Reported measurements

composition	unit cell volume (lab-measured)
GaN (wurtzite, P63mc, 4 atoms per cell, 298 K)	45.67 Å³, or 11.42 Å³ per atom
TaCr2 (Fd-3m, 24 atoms per cell)	340.8 Å³, or 14.20 Å³ per atom